Experiment gives Fe3O4 (Fd-3m) a volume of 10.57 Å³/atom (diffraction). We ran r2SCAN+U on Fe3O4 [Cmcm] and found that its volume is 10 Å³/atom.

When FeV2Te4 [C2/m] is calculated with DFT (r2SCAN), the volume is 24 Å³/atom.